Computed values

r2SCAN+rVV10 predicts that ordered TmSI0.5Cl0.5 (Pmm2, orthorhombic) has a cell volume per atom of 28.8 A^3/atom. HSE predicts that Ta2C (P-31m) has a cell volume per atom of 13.7 A^3/atom. Measurements on Ta2C (P-3m1) find a volume of 13.77 Å³/atom (293 K, diffraction). r²SCAN gives K3TeF7 (Cm, monoclinic) a cell volume per atom of 18.7 A^3/atom. PET-OMat-S (machine-learned potential) gives Ta2Ni3 (P4/nmm, tetragonal) a cell volume per atom of 13.7 A^3/atom. r2SCAN+U+rVV10 gives RbTl2MoBr8 (P2/m, monoclinic) a cell volume per atom of 32.8 A^3/atom. r²SCAN gives Zr23S32 (P1) a cell volume per atom of 20.3 A^3/atom. r²SCAN predicts that Gd2Hf2O5S2 (I4/mmm, tetragonal) has a cell volume per atom of 16.7 A^3/atom. HSE predicts that Li2Sr(O2)2 (C2/m) has a cell volume per atom of 11.3 A^3/atom. r²SCAN predicts that HfNb2Au (P4mm, tetragonal) has a cell volume per atom of 18.6 A^3/atom. r²SCAN predicts that HfMo6S8 (R-3) has a cell volume per atom of 17.4 A^3/atom. r2SCAN+rVV10 predicts that Fr4BeBi2 (R-3m) has a cell volume per atom of 53.4 A^3/atom. SCAN predicts that MgIr3 (Imm2, orthorhombic) (under 3 GPa) has a cell volume per atom of 13.7 A^3/atom. r²SCAN gives Pt2Sn3 (P63/mmc, hexagonal) a cell volume per atom of 21.6 A^3/atom. Measurements on it find a volume of 21.08 Å³/atom (diffraction). HSEsol predicts that NiSiO3 (R-3) has a cell volume per atom of 8.5 A^3/atom. r²SCAN gives ordered HgSn0.5Si0.5As2 (I-42m, tetragonal) a cell volume per atom of 26.3 A^3/atom. PET-OMat-S (machine-learned potential) gives CuSc2CrO6 (C2/m, monoclinic) (remark: doubtful: it relaxed to a cell whose proportions differ from the given one's by over 8%) a cell volume per atom of 11.2 A^3/atom. r2SCAN+U predicts that CsCaUCl6 (P-31c, trigonal) has a cell volume per atom of 38.1 A^3/atom. GGA-PBEsol predicts that RbKMoCl4Br2 (C2, monoclinic) (ε_[001] = -1.2%, uniaxial) has a cell volume per atom of 27.8 A^3/atom. r²SCAN predicts that rock-salt ytterbium monosulfide has a cell volume per atom of 21.5 A^3/atom. Measurements on it find a volume of 22.87 Å³/atom (diffraction). GGA-PBEsol gives Zr27VTe26 (P-6m2) a cell volume per atom of 23.2 A^3/atom. r2SCAN+D3(BJ) predicts that carbonyl sulfide (R3m, rhombohedral) has a cell volume per atom of 20.8 A^3/atom. r²SCAN predicts that Cs2ThF6 (Immm, orthorhombic) has a cell volume per atom of 21.8 A^3/atom. r²SCAN gives CoSn4 (P3121) a cell volume per atom of 22.2 A^3/atom. PET-OMat-S (machine-learned potential) predicts that AgHg2GaSe3S (Cm, monoclinic) has a cell volume per atom of 27.2 A^3/atom.